Calculated properties

- FeCoSe4 (P2/m, #10), double counting: fixed, kelvin: 600: PBEsol+DMFT at 600 K with a fixed double counting share of the density of states projected onto magnetic ions at the poorer gap edge in dynamical mean-field theory (0 if there is no gap or a wide band sets it) 0.0 %, electronic heat capacity coefficient by DMFT 19.2 mJ/(mol K²)
- delafossite CuInO2 (R-3m): DFT-PBEsol mean linear expansion coefficient α at 300 K 3.369 ×10⁻⁶ K⁻¹, Grüneisen γ(300 K) 0.521, isobaric heat capacity C_p at T = 300 K 80.84 J/(mol K), absolute entropy at 298.15 K 97.76 J/(mol K)
- hexagonal hafnium diboride (HfB2): DFT-PBEsol lowest ω_opt(Γ) (< 0 if imaginary) 452.0 cm-1, mean linear expansion coefficient α at 300 K 4.696 ×10⁻⁶ K⁻¹, linear thermal expansion coefficient perpendicular to the c axis at 300 K 3.965 ×10⁻⁶ K⁻¹, α_c at 300 K 6.158 ×10⁻⁶ K⁻¹, Grüneisen γ(300 K) 1.368, isobaric heat capacity C_p at T = 300 K 48.30 J/(mol K); vs experimental value: linear thermal expansion coefficient = 5.3 10⁻⁶/K (hexagonal, ceramic, 293 to 1273 K), linear thermal expansion coefficient = 5.2 10⁻⁶/K (in the basal plane, 300 K, high-temperature X-ray powder diffraction), linear thermal expansion coefficient = 6.81 10⁻⁶/K (along c, 300 to 1000 K, X-ray diffraction), heat capacity = 49.45 J/(mol K) (AlB2 type)
- LiSc3C4 (Immm): PBEsol, harmonic, at constant volume harmonic C_v(298 K) from PBEsol 144.8 J/(mol K)
- CsCl-type AgLi: PET-OMAD-S (machine-learned potential) mean linear expansion coefficient α at 300 K 34.05 ×10⁻⁶ K⁻¹, Grüneisen γ(300 K) 1.992, isobaric heat capacity C_p at T = 300 K 47.16 J/(mol K), absolute entropy at 298.15 K 67.10 J/(mol K)
- ordered MgSi0.5Ge0.5O3 (R3, #146): DFT-PBEsol average high-frequency dielectric constant 3.398, mean linear expansion coefficient α at 300 K 7.033 ×10⁻⁶ K⁻¹, linear thermal expansion coefficient perpendicular to the c axis at 300 K 6.150 ×10⁻⁶ K⁻¹, α_c at 300 K 8.799 ×10⁻⁶ K⁻¹, Grüneisen γ(300 K) 1.299, isobaric heat capacity C_p at T = 300 K 85.50 J/(mol K)
- NaZn2 (Fd-3m): PET-OMAD-S (machine-learned potential) lowest ω_opt(Γ) (< 0 if imaginary) 96.12 cm-1, mean linear expansion coefficient α at 300 K 37.17 ×10⁻⁶ K⁻¹, Grüneisen γ(300 K) 1.982, isobaric heat capacity C_p at T = 300 K 77.10 J/(mol K), absolute entropy at 298.15 K 118.11 J/(mol K)
- BiMgSrH (R-3m, #166), element: Sr: PBEsol, harmonic ratio of upper to lower edge frequency of the lowest phonon band gap (PBEsol, 1 if no gap) 1.09, zero-point vibrational energy calculated with PBEsol 50.7 meV atom⁻¹, PBEsol vibrational entropy S_vib at 298 K 134.8 J/(mol K), average Sr vibrational frequency (PBEsol) 90 cm-1, mean force constant of Sr (PBEsol) 49 N/m, Sr RMS thermal displacement per Cartesian direction at 0 K from PBEsol 0.0506 angstrom
- scheelite-type lead molybdate (PbMoO4): PET-OMAD-S (machine-learned potential) mean linear expansion coefficient α at 300 K 16.37 ×10⁻⁶ K⁻¹, Grüneisen γ(300 K) 1.516, isobaric heat capacity C_p at T = 300 K 121.50 J/(mol K), absolute entropy at 298.15 K 162.90 J/(mol K); vs experimental value: linear thermal expansion coefficient = 18.7 10⁻⁶/K (powder, 298 to 1173 K, high-temperature X-ray diffraction), Grüneisen parameter = 1.362 (298 K, Hill average from single-crystal elastic constants, ultrasonic pulse), heat capacity = 119.7 J/(mol K) (298.15 K), standard entropy = 166.1 J/(mol K) (wulfenite, 298 K)
- ScKO2 (R-3m, #166): DFT-PBEsol absolute entropy at 298.15 K 82.16 J/(mol K)
- MgCuCsTe2 (I-4m2, #119), element: Cu: r²SCAN+rVV10, harmonic, at constant volume C_V(298 K) from r2SCAN harmonic phonons 120.5 J/(mol K)
- L12 Pb3Na: PET-OMAD-S (machine-learned potential) lowest ω_opt(Γ) (< 0 if imaginary) 37.26 cm-1, mean linear expansion coefficient α at 300 K 30.77 ×10⁻⁶ K⁻¹, Grüneisen γ(300 K) 2.170, isobaric heat capacity C_p at T = 300 K 104.44 J/(mol K), absolute entropy at 298.15 K 220.20 J/(mol K)
- AlCu2Ni (P2/m, #10): DFT-PBEsol lowest ω_opt(Γ) (< 0 if imaginary) 93.80 cm-1, mean linear expansion coefficient α at 300 K 12.87 ×10⁻⁶ K⁻¹, Grüneisen γ(300 K) 1.917, isobaric heat capacity C_p at T = 300 K 94.88 J/(mol K), absolute entropy at 298.15 K 117.48 J/(mol K)
- NaLiI2 (Pmn21): PET-MAD, harmonic (on a structure that the potential relaxed and DFT didn't) first phononic band gap edge ratio from a machine-learned interatomic potential (upper/lower, 1 when there is no gap) 1.3, zero-point energy from a machine-learned potential 22.4 meV atom⁻¹, vibrational entropy at 298 K from a machine-learning potential 186.0 J/(mol K), harmonic heat capacity at 298 K by a learned potential 95.6 J/(mol K)
- DyPtGe (Pnma): PBEsol, harmonic PBEsol vibrational entropy S_vib at 298 K 122.1 J/(mol K), PBEsol frequency of the softest cell-doubling mode (negative values denote imaginary modes) 45 cm-1, highest zone-centre vibrational frequency in PBEsol neglecting LO–TO splitting 233 cm-1, ⟨ω_ph⟩ from PBEsol 124 cm-1, zero-point vibrational energy calculated with PBEsol 23.0 meV atom⁻¹, ratio of upper to lower edge frequency of the lowest phonon band gap (PBEsol, 1 if no gap) 1.22
- IrSi2 (Fm-3m, #225): a learned potential, harmonic, on a structure that the potential relaxed and DFT didn't first phononic band gap edge ratio from a machine-learned interatomic potential (upper/lower, 1 when there is no gap) 1.37, zero-point energy from a machine-learned potential 44.5 meV atom⁻¹, vibrational entropy at 298 K from a machine-learning potential 81.0 J/(mol K)
- Zn4Se3O (P-43m): DFT-PBEsol mean linear expansion coefficient α at 300 K 7.528 ×10⁻⁶ K⁻¹, Grüneisen γ(300 K) 0.883, isobaric heat capacity C_p at T = 300 K 185.76 J/(mol K), absolute entropy at 298.15 K 268.56 J/(mol K)
- Hg2CuMg3Sr3 (P-62m, #189): PBEsol, quasi-harmonic to first order, at constant pressure, with the electrons' part, if any isobaric heat capacity C_p at 300 K (PBEsol) 230.4 J/(mol K)
- rock salt yttrium monotelluride (YTe) (Fm-3m, #225): r²SCAN+rVV10, harmonic ratio of upper to lower edge energy of the lowest-energy phonon gap with the r2SCAN meta-GGA (taken as 1 if gapless) 1.06, ZPVE (r²SCAN) 20.4 meV atom⁻¹, phonon entropy at 298 K calculated with r2SCAN 89.8 J/(mol K)
- NiTiAs (P4/nmm, #129): PBEsol, harmonic ratio of upper to lower edge frequency of the lowest phonon band gap (PBEsol, 1 if no gap) 1, zero-point vibrational energy calculated with PBEsol 38.0 meV atom⁻¹, PBEsol vibrational entropy S_vib at 298 K 83.4 J/(mol K), harmonic C_v(298 K) from PBEsol 68.7 J/(mol K)
- GaNaCs2F6 (Fm-3m, #225): PBEsol, quasi-harmonic to first order, at constant pressure isobaric heat capacity C_p at 300 K (PBEsol) 237 J/(mol K)
- MoPt (Pmma): DFT-PBEsol lowest ω_opt(Γ) (< 0 if imaginary) 97.24 cm-1, mean linear expansion coefficient α at 300 K 6.524 ×10⁻⁶ K⁻¹, Grüneisen γ(300 K) 2.235, isobaric heat capacity C_p at T = 300 K 48.74 J/(mol K), absolute entropy at 298.15 K 65.28 J/(mol K)
- thallium antimony telluride (TlSbTe2) (R-3m, #166): DFT-PBEsol lowest ω_opt(Γ) (< 0 if imaginary) 51.62 cm-1, mean linear expansion coefficient α at 300 K 19.87 ×10⁻⁶ K⁻¹, Grüneisen γ(300 K) 1.717, isobaric heat capacity C_p at T = 300 K 101.52 J/(mol K), absolute entropy at 298.15 K 210.76 J/(mol K)
- Zn13Rh (C2/m, #12): PET-MAD, by thermodynamic integration melting temperature from a universal interatomic potential 889 K, melting enthalpy ΔH_m from a foundation-model potential 130 kJ/mol, relative volume change upon melting from a universal machine-learning interatomic potential 5.1 %